Simulation summary

Formula	Space group	System	measured	Theory	Remark	Result
orthorhombic Ag<sub>2</sub>SnSeS<sub>2</sub>	Cmc2<sub>1</sub>	-	-	r²SCAN+rVV10	-	compression modulus 53 GPa
tetragonal ScZr<sub>2</sub>Rh<sub>3</sub>	P4/mmm	-	-	DFT-r2SCAN	-	λ<sub>dip</sub> (reflectance) 480 nm; dip reflectance 34 %
tetragonal Zr<sub>4</sub>FeRu<sub>3</sub>	P4/mmm	-	-	DFT-r2SCAN	-	magnetization M 0.0 Bohr magnetons per atom
monoclinic Na<sub>3</sub>Pu<sub>2</sub>Cl<sub>8</sub>	C2/m	-	-	DFT-HSE06	-	calculated smallest valence-to-conduction band separation at the same k-point 0.54 eV
rhombohedral InAl<sub>4</sub>N<sub>4</sub>As	R3m	-	-	DFT-PBEsol	-	lowest zone-centre optic mode frequency (negative when imaginary) 61.35 cm-1
GeC	R-3m	-1.5% biaxial strain in the (0001) plane, other dimensions held	-	SCAN+rVV10	-	strain energy per atom 8.473 meV atom⁻¹; mean in-plane stress (negative in compression) -7.768 GPa
trigonal Rb<sub>2</sub>RhF<sub>6</sub>	P-3m1	-	-	DFT-r2SCAN	without LO-TO splitting	highest-frequency Γ mode without LO–TO splitting 577 cm-1
rhombohedral Y<sub>8</sub>P<sub>4</sub>Se<sub>3</sub>S	R-3m	-	-	DFT-r2SCAN	-	electric field gradient V<sub>zz</sub> at Se 0.58 ×10²¹ V/m²; electric field gradient asymmetry η at the selenium nucleus 0.81; electric field gradient V<sub>zz</sub> at S 0.03 ×10²¹ V/m²
ferroelectric Sn<sub>2</sub>P<sub>2</sub>S<sub>6</sub>	-	-	a = 6.529, b = 7.485, c = 11.317 Å (on the paper's own axes)	r²SCAN+D3	-	unit cell dimension a 6.538 Å; unit cell dimension b 7.463 Å; c-axis length 11.520 Å; unit-cell angle β 123.89 °
Sc5SiS4	I4/m	-	-	PET-OMAD-S (machine-learned potential)	-	elastic modulus C<sub>44</sub> 36.60 GPa; Poisson's ratio (Voigt–Reuss–Hill average) 0.261; speed of sound (longitudinal, polycrystalline) 6.944 km/s; polycrystalline shear wave velocity 3.949 km/s; θ<sub>D</sub>^el 501.9 K
cubic Bi<sub>4</sub>Ir<sub>6</sub>O<sub>19</sub>	I23	-	-	DFT-r2SCAN	-	calculated SOC-corrected band gap 0.00 eV
amorphous Ti<sub>33.33</sub>O<sub>66.67</sub> (at.%)	-	Co<sub>Ti</sub> center, mean over sites	-	DFT-HSE06	this method missed its lab check; a learned potential made the glass	ε<sub>vert</sub>(-1→0) − E<sub>VBM</sub> 0.39 eV; vertical (Franck–Condon) -1 → 0 transition level below the CBM 3.84 eV
SrPdAl2	Cmcm	-	-	DFT-r2SCAN	-	N_4d(E<sub>F</sub>) of Sr in states/(eV·Sr atom) 0.45; N_4d(E<sub>F</sub>) of Pd in states/(eV·Pd atom) 0.14; N_3p(E<sub>F</sub>) of Al in states/(eV·Al atom) 0.43
triclinic LiNp<sub>5</sub>S<sub>8</sub>	P1	-	-	DFT-r2SCAN	-	magnetization M 1.4 Bohr magnetons per atom
tetragonal CuAlSnSe<sub>4</sub>	I-4	-	-	r²SCAN+rVV10	-	hull distance 11 meV atom⁻¹; cohesive energy 3.76 eV atom⁻¹; crystal density 5.07 g/cm3; formation enthalpy with spin-orbit coupling -0.598 eV atom⁻¹
2H-WSe2	P63/mmc	on the r2SCAN+rVV10 structure	band gap = 1.2 eV (n-type)	r²SCAN+rVV10 with independent particles and HSE06's gap, where absorption reaches 1 per μm	by direct transitions alone, 0.44 eV above the indirect gap	calculated optical bandgap 1.94 eV
monoclinic RbInSiTe<sub>4</sub>	P2<sub>1</sub>/m	-	-	r²SCAN+rVV10	-	magnitude of the In quadrupole coupling constant 150 MHz; highest NQR transition frequency for In 24.9 MHz; electric field gradient V<sub>zz</sub> at Si 0.74 ×10²¹ V/m²; electric field gradient asymmetry η at the silicon nucleus 0.51
SrBr2	R-3m	-	-	rev-vdW-DF2	-	elastic modulus C<sub>33</sub> 13.84 GPa; elastic modulus C<sub>44</sub> 6.35 GPa; Poisson's ratio (Voigt–Reuss–Hill average) 0.298
MgSc4Se5	I4/m	-	-	DFT-r2SCAN	-	second-order elastic constant C<sub>11</sub> 156 GPa; second-order elastic constant C<sub>12</sub> 52.7 GPa; second-order elastic constant C<sub>13</sub> 37.4 GPa; second-order elastic constant C<sub>33</sub> 178 GPa; second-order elastic constant C<sub>44</sub> 30.9 GPa; second-order elastic constant C<sub>66</sub> 37.9 GPa
2H-BaNiO₃	P6₃/mmc	-	-	a fit to the RPA's screening (on r²SCAN's bands)	-	screening wave vector 1.40 Å⁻¹
triclinic C<sub>22</sub>H<sub>24</sub>N<sub>4</sub>O<sub>8</sub>	P-1	-	-	r²SCAN+rVV10	-	number of 2p electrons per nitrogen atom in filled states 3.4; band center ε_2p − E<sub>VBM</sub> of occupied N states -6.30 eV
VMoSe2S2	P-6m2	-	-	r²SCAN+rVV10	-	shear modulus μ 31.5 GPa; Young's modulus E 77.6 GPa; Poisson's ratio (μ) 0.23; crystal density 5.33 g/cm3; bulk modulus 37.4 GPa; universal elastic anisotropy (A<sub>U</sub>) 4.6
tetragonal Mg<sub>4</sub>Pt<sub>15</sub>Al	P4/mmm	-	-	DFT-r2SCAN	-	Im ε<sub>inter</sub> at ħω = 3 eV 12; Im ε<sub>inter</sub> at ħω = 5 eV 5.8
antiperovskite Sc<sub>3</sub>InN	Pm-3m	-	-	DFT-r2SCAN	-	average linear thermal expansion coefficient at 100 K 4.2 ×10⁻⁶ K⁻¹; average linear thermal expansion coefficient at 200 K 7.4 ×10⁻⁶ K⁻¹; average linear thermal expansion coefficient at 300 K 8.7 ×10⁻⁶ K⁻¹; average linear thermal expansion coefficient at 400 K 9.3 ×10⁻⁶ K⁻¹; average linear thermal expansion coefficient at 500 K 9.6 ×10⁻⁶ K⁻¹; average linear thermal expansion coefficient at 700 K 10.0 ×10⁻⁶ K⁻¹
cubic FeSe<sub>2</sub>	-	-	-	HSE06+SOC	-	intrinsic Seebeck coefficient at 900 K -705 μV/K
cubic La<sub>12</sub>Ni<sub>6</sub>In	Im-3	-	-	DFT-r2SCAN	-	L* 80; CIE a* 0.00; CIELAB yellow-blue coordinate b* 4; C* (CIELAB color) 4
tetragonal Hf<sub>2</sub>Pd<sub>2</sub>InBi	I-42d	-	-	DFT-r2SCAN	-	volume per atom 22 Å³/atom
CsRbSn2O3	R-3m	-2.4% biaxial strain in the (10-10) plane	-	DFT-PBEsol	-	calculated minimum direct band gap 0.836 eV
orthorhombic UGe<sub>2</sub>	Cmmm	+4.5% biaxial strain in the (100) plane, other dimensions held	unstrained UGe2 (Cmmm): saturation moment per atom = 0.5 μB	DFT (LDA)	-	magnetization M 0.6 Bohr magnetons per atom
orthorhombic In<sub>3</sub>PAsSb	C222<sub>1</sub>	-	-	DFT-PBEsol	-	lowest zone-centre optic mode frequency (negative when imaginary) 42.63 cm-1; directionally averaged lattice thermal conductivity κ<sub>L</sub> at 300 K 10.64 W/(m·K); orientation-averaged phonon thermal conductivity at 300 K for isotopically pure material 10.66 W/(m·K)
InAl4As4Sb	I-4m2	at 8 GPa	-	DFT-HSE06	-	calculated minimum direct band gap 1.688 eV; median of the energy distribution of optical transitions 5.114 eV
tetragonal VF<sub>3</sub>	I4<sub>1</sub>/a	-	-	r²SCAN+SOC	-	μ<sub>orb</sub> of V (spins ∥ c) -0.031 μB; V orbital moment for magnetization along the a axis -0.033 μB